DFT results

r2SCAN predicts that Al3NaRb2F12 in P21/m has a Cv (T = 50 K) of 79 J/(mol K), a Cv (T = 100 K) of 171 J/(mol K), a Cv (T = 200 K) of 297 J/(mol K), a Cv (T = 298 K) of 360 J/(mol K), a Cv (T = 600 K) of 421 J/(mol K) and a Cv (T = 1000 K) of 439 J/(mol K).

r2SCAN gives Mg5Pt in Pmma an E_hull of 74 meV per atom, a cohesive energy of the solid of 2.71 eV atom⁻¹, a density of states at the Fermi energy of 0.45 per eV per atom, a band value of the electronic specific heat coefficient of 6.36 mJ/(mol K²), a ρ of 4.09 g/cm^3 and a formation energy per atom including spin-orbit coupling of -0.328 eV atom⁻¹.

r2SCAN gives IrRuInBa3O9 in P63mc a phonon entropy Sph(50 K) of 36 J/(mol K), a phonon entropy Sph(100 K) of 120 J/(mol K), a phonon entropy Sph(200 K) of 268 J/(mol K), a phonon entropy Sph(298 K) of 384 J/(mol K), a phonon entropy Sph(600 K) of 618 J/(mol K) and a phonon entropy Sph(1000 K) of 802 J/(mol K).

r2SCAN predicts that SnCoSc in P4/nmm has an E_hull of 15 meV per atom, a cohesive energy of the solid of 4.46 eV atom⁻¹, a density of states at the Fermi energy of 0.52 per eV per atom, a band value of the electronic specific heat coefficient of 3.63 mJ/(mol K²), a ρ of 6.40 g/cm^3 and a formation energy per atom including spin-orbit coupling of -0.460 eV atom⁻¹.

r2SCAN predicts that Cu9In4 with 7/36 substitution of Cu atoms by Ni and 3/16 substitution of In atoms by Sb has a ΔV/V on formation from the elements of -11.9 %, a formation energy of -0.0415 eV/atom and an energy relative to competing phases of 0.060 eV/atom.

r2SCAN predicts that BiInO3 (bismuth indate) in Pna21 has a V(300 K) of 14.30 Å3/atom, a crystal density (300 K) of 8.63 g/cm^3, a static bulk modulus of 99 GPa, a bulk modulus K at T = 0 K of 97 GPa, a bulk modulus K at room temperature of 94 GPa and a Cp(300 K) of 106.0 J/(mol K). In the lab, it shows a volume of 13.99 Å³/atom (diffraction).

r²SCAN+rVV10 predicts that Sr6P3O2 in I4/mmm has an E_hull of 92 meV per atom, a cohesive energy of the solid of 4.39 eV atom⁻¹, a density of states at the Fermi energy of 0.51 per eV per atom, a band value of the electronic specific heat coefficient of 13.2 mJ/(mol K²) and a ρ of 3.82 g/cm^3.

r2SCAN predicts that NbTaTi2 in Cmcm has an E_hull of 60 meV per atom, a cohesive energy of the solid of 5.88 eV atom⁻¹, a density of states at the Fermi energy of 1.24 per eV per atom, a band value of the electronic specific heat coefficient of 11.72 mJ/(mol K²), a ρ of 8.66 g/cm^3 and a formation energy per atom including spin-orbit coupling of 0.055 eV atom⁻¹.

PBEsol+DMFT predicts that the (0001) face of W5Nb2 in R-3m (6.4 Å film) has a Sommerfeld coefficient of 18.137 mJ/(mol K²).

r2SCAN gives AlGa3N4 in Cm a directionally averaged linear coefficient of thermal expansion (CTE) at room temperature of 3.237 10⁻⁶/K, a thermodynamic Grüneisen parameter γth at room temperature of 0.777, an isobaric heat capacity at room temperature of 135.36 J/(mol K) and a third-law entropy at 298.15 K of 115.84 J/(mol K).

r2SCAN gives Fe3Ni6Ir in P21/m an E_hull of 73 meV per atom, a cohesive energy of the solid of 4.97 eV atom⁻¹, a density of states at the Fermi energy of 0.68 per eV per atom, a band value of the electronic specific heat coefficient of 16.1 mJ/(mol K²), a ρ of 10.36 g/cm^3 and a formation energy per atom including spin-orbit coupling of -0.072 eV atom⁻¹.

r2SCAN predicts that CdSO4 (anhydrous cadmium sulfate) in Cmcm has a lowest optical phonon frequency at Γ (imaginary shown as negative) of 41.61 cm^-1, a directionally averaged linear coefficient of thermal expansion (CTE) at room temperature of 5.843 10⁻⁶/K, a thermodynamic Grüneisen parameter γth at room temperature of 0.480, an isobaric heat capacity at room temperature of 100.74 J/(mol K) and a third-law entropy at 298.15 K of 122.16 J/(mol K). Experiment gives CdSO4 (Pmn21) a heat capacity of 99.6 J/(mol K) (298.15 K, calorimetry). Experiment gives CdSO4 (orthorhombic, Pmn21) a standard entropy of 123 J/(mol K) (298 K).

r2SCAN gives RhP2 (rhodium diphosphide) in Pnnm an E_hull of 62 meV per atom, a cohesive energy of the solid of 4.75 eV atom⁻¹, a density of states at the Fermi energy of 0.29 per eV per atom, a band value of the electronic specific heat coefficient of 2.04 mJ/(mol K²) and a ρ of 5.98 g/cm^3. As measured, RhP2 (arsenopyrite, P21/c) has a density of 6.12 g/cm³ (298 K).

r2SCAN gives LiZnAsO4·H2O in Pna21 a Cv (T = 50 K) of 34 J/(mol K), a Cv (T = 100 K) of 73 J/(mol K), a Cv (T = 200 K) of 129 J/(mol K), a Cv (T = 298 K) of 163 J/(mol K), a Cv (T = 600 K) of 207 J/(mol K) and a Cv (T = 1000 K) of 224 J/(mol K).

r2SCAN gives MoTaZr in Imma an E_hull of 30 meV per atom, a cohesive energy of the solid of 6.53 eV atom⁻¹, a density of states at the Fermi energy of 0.99 per eV per atom, a band value of the electronic specific heat coefficient of 7.02 mJ/(mol K²), a ρ of 10.62 g/cm^3 and a formation energy per atom including spin-orbit coupling of -0.107 eV atom⁻¹.

r2SCAN predicts that CdPd2Dy2 in P4/mbm has an E_hull of 0.0 meV per atom, a density of states at the Fermi energy of 0.66 per eV per atom, a band value of the electronic specific heat coefficient of 7.75 mJ/(mol K²) and a ρ of 9.98 g/cm^3.